When Ta0.6Nb0.4O1.52N0.65 on a GaN substrate is calculated with r2SCAN (remark: a learned potential made the glass), the insulator density is 6.483 g/cm^3 and the insulator ε∞ is 5.539.
When orthorhombic molybdenum monoboride(102) surface (space group No. 62) is calculated with r2SCAN, the work function φ is 4.5 eV.
We ran r2SCAN+rVV10 on mitrofanovite Pt3Te4 (space group No. 166) and found that its Pt 5d orbital occupancy per atom is 8.9, its normalized first moment of the occupied Pt 5d projected density of states about EF is -3.72 eV, its Te 5s orbital occupancy per atom is 1.9, its normalized first moment of the occupied Te 5s projected density of states about EF is -11.83 eV, its Te 5p orbital occupancy per atom is 4.1 and its normalized first moment of the occupied Te 5p projected density of states about EF is -3.74 eV.
We ran r2SCAN+U on tetragonal SrZn2MnF8 (space group No. 82) and found that its electron effective mass mn* (density of states) is 0.32 m_e, its effective density of states in the conduction band at 300 K is 4.5e+18 per cm³, its energy difference from the first conduction band to the next with the same spin is 3.94 eV, its spin splitting between the conduction band edges is 0.30 eV, its hole effective mass mh* is 13 m_e and its density of states effective mass of holes is 13 m_e.
We ran r2SCAN+U+rVV10 on triclinic AgCu2PdCl6 (space group No. 2) and found that its average Bader volume of Ag is 17.5 Å3, its average Bader volume of Cu is 15.1 Å3, its average Bader volume of Pd is 14.5 Å3 and its average Bader volume of Cl is 24.0 Å3.
We ran r2SCAN on Ta4RhC2 (space group Cmcm) and found that its resistivity × MFP, worst axis is 25.9 ×10⁻¹⁶ Ω m².
When tetragonal CrRu5Si4(110) surface (space group No. 123) (film thickness 8.2 Å) is calculated with PBEsol (remark: not the ground state), the net magnetization is 0.2 μB/atom.
When hole transport in rhombohedral Al7S10 (space group No. 155) is calculated with HSE06 + spin-orbit coupling, the 600 K Seebeck coefficient when doped to 1e+18 carriers per cubic centimeter is 742 uV/K, the 600 K Seebeck coefficient when doped to 1e+19 carriers per cubic centimeter is 544 uV/K, the 600 K Seebeck coefficient when doped to 1e+20 carriers per cubic centimeter is 345 uV/K and the 600 K Seebeck coefficient when doped to 1e+21 carriers per cubic centimeter is 149 uV/K.
When a substitutional zirconium impurity at the yttrium site (Zr_Y) in tetragonal yttrium orthovanadate (space group No. 141) (under the most favorable growth conditions for the defect) is calculated with r2SCAN with HSE06 band edges (remark: further charges may be stable), the formation energy (charge +1, Fermi level at VBM) is -3.06 eV and the formation energy (charge 0, Fermi level at VBM) is 0.57 eV.
When the BeS(110)/OsAs2(010) interface is calculated with r2SCAN+rVV10, the work of separation W_sep is 0.252 J/m², the minimum interfacial distance is 2.21 Å and the interface dipole Δ is 0.0830 eV.
We ran r2SCAN+rVV10 on tetragonal Ga2GeS(211) surface (space group No. 122) and found that its E_surf is 0.8 J/m².
We ran r2SCAN on cubic TiTaNbRh (space group No. 216) and found that its wavelength of the dip in R(λ) is 740 nm and its dip reflectance is 61 %.
When hole transport in monoclinic MgPtAu2O4 (space group No. 10) is calculated with HSE06 + spin-orbit coupling, the 300 K Seebeck coefficient when doped to 1e+18 carriers per cubic centimeter is 412 uV/K, the 300 K Seebeck coefficient when doped to 1e+19 carriers per cubic centimeter is 221 uV/K, the 300 K Seebeck coefficient when doped to 1e+20 carriers per cubic centimeter is 78 uV/K and the 300 K Seebeck coefficient when doped to 1e+21 carriers per cubic centimeter is 24 uV/K.
We ran GFN1-xTB (tight binding) on Ga7As5Sb2 (space group I-4m2) (remark: without LO-TO splitting) and found that its highest Γ-point phonon frequency is 241 cm^-1.
When InTi4Se8 (space group R-3m) is calculated with r2SCAN+rVV10, the formation enthalpy is -1.2 eV atom⁻¹.
When chalcopyrite ZnGeAs2 (space group I-42d) is calculated with revPBE, the elastic constant C33 is 88.1 GPa, the elastic constant C44 is 46.5 GPa and the elastic constant C66 is 45.3 GPa.
We ran r2SCAN on LaMg5Zn2 (space group Immm) and found that its ωp is 4.85 eV, its rms electron group velocity at EF is 7.20 ×10⁵ m/s, its ρλ is 15.8 ×10⁻¹⁶ Ω m², its min. plasma freq. is 4.37 eV, its maximum Drude plasma frequency is 5.46 eV and its resistivity × MFP along the best axis is 12.0 ×10⁻¹⁶ Ω m².
We ran r2SCAN on melilite-type Y2Be2SiO7 and found that its u_rms,∥c(Y, 298 K) is 0.065 Å, its rms displacement of Y perpendicular to c at 298 K is 0.061 Å, its u_rms,∥c(Be, 298 K) is 0.066 Å, its rms displacement of Be perpendicular to c at 298 K is 0.071 Å, its u_rms,∥c(Si, 298 K) is 0.057 Å and its rms displacement of Si perpendicular to c at 298 K is 0.055 Å.
We ran HSE06 + spin-orbit coupling on electrons in Hf(AsO4)F (space group C2/m) and found that its highest power factor normalised by the relaxation time at 300 K is 9.7 ×10¹⁰ W/(m K² s), its highest power factor normalised by the relaxation time at 600 K is 23 ×10¹⁰ W/(m K² s) and its highest power factor normalised by the relaxation time at 900 K is 32 ×10¹⁰ W/(m K² s).
We ran r2SCAN+rVV10 on trigonal zinc telluride (space group No. 164) and found that its energy separation between the two highest valence bands is 0.00 eV.
We ran r2SCAN on orthorhombic gadolinium trifluoride (space group No. 62) (at T = 600 K) and found that its κ_lat (a axis) is 2.4 W m⁻¹ K⁻¹, its b-axis lattice thermal conductivity is 2.4 W m⁻¹ K⁻¹ and its c-axis lattice thermal conductivity is 1.8 W m⁻¹ K⁻¹.
We ran PBEsol on trigonal Zn6S5Te (space group No. 156) and found that its V/N is 21 A^3/atom.
When hexagonal magnesium nitride (space group No. 194) is calculated with r2SCAN, the calculated Eg (direct) is 1.954 eV. Measurements on Mg3N2 (Ia-3) find a band gap of 2.8 eV.
When rhombohedral Bi2ZnZrO6 (space group No. 146) is calculated with r2SCAN, the effective mass of holes in the a–b plane is 1.7 m_e and the hole effective mass along [001] is 8.1 m_e.